crystal; symmetry; case; experiment; theory; remark; result
Sr5Se7; P-1; -; -; r2SCAN+rVV10 shifted to the HSE06 gap; -; "theoretical offset of the absorption onset above the band gap 0.13 eV; direct absorption onset at α = 10 μm⁻¹ 2.94 eV; α at 589 nm (direct transitions only) 0.00 per μm; limiting efficiency of a 0.5-micrometre-thick solar cell based on the direct absorption spectrum 9.7 %"
Y3Mg3Zn2Al; P-62m; -; -; r²SCAN; -; "intensity reflection coefficient at 450 nm 59 %; intensity reflection coefficient at 550 nm 64 %; intensity reflection coefficient at 633 nm 62 %; intensity reflection coefficient at 650 nm 62 %"
Ge7InTi4; I-4m2; -; -; r²SCAN; -; "CIELAB lightness L* 80; a* -1; b* coordinate in CIELAB colour space 1; chroma (C*ab) 2"
Sc2Si3; Fdd2; -; -; optB88-vdW; -; density of states N(E) averaged over approximately EF ± 0.4 eV 0.399 states/eV per atom
discandium carbide (Sc2C); P-3m1; -; -; r²SCAN; -; ΔHf -0.58 eV/atom
Ca4AuGa3; Pmm2; -; -; r²SCAN; -; "shear modulus G 23.0 GPa; Young's modulus 58.2 GPa; Poisson coefficient 0.27; density ρ 4.55 g/cm3; inverse volume compressibility 40.1 GPa; universal anisotropy 1.2"
ScHf2Ga9; P4/mmm; -; -; r²SCAN; -; "small-sphere absorption in water over the 400–700 nm range 12 μm²/μm³; small-sphere absorption in water over the 700–1350 nm range 3.9 μm²/μm³"
Bi5Ge4Hf; P-3m1; -; -; r2SCAN+rVV10; -; net spin moment 0.00 μ_B/atom
non-crystalline Ge15S40Se16Te29; -; -; -; r2SCAN+rVV10; a learned potential made the glass; density ρ 4.03 g/cm3
HfLi2Na2O2S2; C2/m; -; -; MACE-MPA-0 (machine-learned potential); -; ΔHf -1.85 eV/atom
Ba3P4; Fdd2; -; -; r2SCAN+rVV10; -; "centroid of the Ba-projected phonon DOS 87 1/cm; centroid of the P-projected phonon DOS 225 1/cm"
4H-silicon carbide; -; substitutional boron impurity at the silicon site adjacent to a substitutional vanadium impurity at the silicon site; -; r²SCAN; -; "(0/−1) defect level above the top of the valence band 1.45 eV; (−1/−2) defect level above the top of the valence band 2.25 eV"
β-gallium(III) oxide; -; geometry optimized with r2SCAN; band gap = 4.9 eV (direct); G₀W₀@r2SCAN, plus r2SCAN's shift by spin-orbit coupling; -; theoretical band-gap energy 4.84 eV
In3GaAl4Sb8; Pm; -; -; GGA-PBEsol; -; ΔHf -0.08 eV/atom
film of cubic RuAl(110) on tetragonal GeO2(110), fit 3; -; -; -; r2SCAN+rVV10; -; "minimum interfacial distance 1.99 Å; interface dipole barrier -1.64 eV"
wolframite InTaO4; P2/c; W on Ta's site; -; DD-RSH-CAM; -; "(+1/0) defect level above the top of the valence band 4.41 eV; (+1/0) defect level below the bottom of the conduction band 2.10 eV; (0/−1) defect level above the top of the valence band 5.06 eV; (0/−1) defect level below the bottom of the conduction band 1.45 eV; (−1/−2) defect level above the top of the valence band 6.25 eV; (−1/−2) defect level below the bottom of the conduction band 0.25 eV"
beta-BBO (barium borate); -; ε_[0001] = -2%, uniaxial; "unstrained BaB2O4 (β, R3c): density = 3.85 g/cm³ (calculated from X-ray cell, X-ray diffraction); unstrained BaB2O4 (R3c): a = 12.569, c = 12.771 Å (298 K, diffraction)"; r²SCAN; -; "cell length a 12.60 Å; c-axis lattice parameter 12.45 Å; density ρ 3.890 g/cm3; mean nearest-neighbour distance 1.528 Å; smallest first-neighbour distance of oxygen 1.318 Å; longest O–neighbour distance in the first coordination sphere 1.415 Å"
HfMn4Ti5; P4/mmm; -; -; r²SCAN; -; "5d-projected local density of states at the Fermi level per eV per hafnium atom 1.41; 3d-projected local density of states at the Fermi level per eV per titanium atom 0.77; 3d-projected local density of states at the Fermi level per eV per manganese atom 0.91"
AgBaCl6Rh; P312; -; -; r2SCAN+rVV10; -; "ΔE_hull 92 meV/atom; cohesive energy (E_coh) 3.61 eV/atom; density ρ 3.80 g/cm3"
anhydrite (CaSO4); Cmcm; -; -; r²SCAN; -; "S quadrupolar coupling constant CQ (absolute value) 0.948 MHz; highest ν_NQR(S) 0.478 MHz"
Au2Br6Mn; C2/c; -; -; r2SCAN+U+rVV10; -; "saturation magnetic polarisation Js 0.19 T; spin polarization ratio at the Fermi level -12 %"
Mg5CdS6; C2/m; -; -; r²SCAN; -; "RMS atomic displacement (Mg, a axis, 298 K) 0.097 Å; √⟨u_b²⟩ of Mg at 298 K 0.097 Å; root-mean-square displacement of magnesium along the c axis at 298 K 0.098 Å; RMS atomic displacement (Cd, a axis, 298 K) 0.094 Å; √⟨u_b²⟩ of Cd at 298 K 0.093 Å; root-mean-square displacement of cadmium along the c axis at 298 K 0.094 Å"
TiMnPt2Ga2; P-3m1; -; -; r2SCAN+SOC; -; "magnetic anisotropy energy density 2.30 MJ/m³; magnetic anisotropy ΔE 1.3 meV per magnetic atom; anisotropy field 16 T; hardness parameter κ 4.80; theoretical maximum energy product 25 kJ/m³; spin magnetization μ₀M 0.35 T"
CoCuIrRh; P3m1; spin-parallel state; -; LDA; -; mean atomic volume 12.3 Å3/atom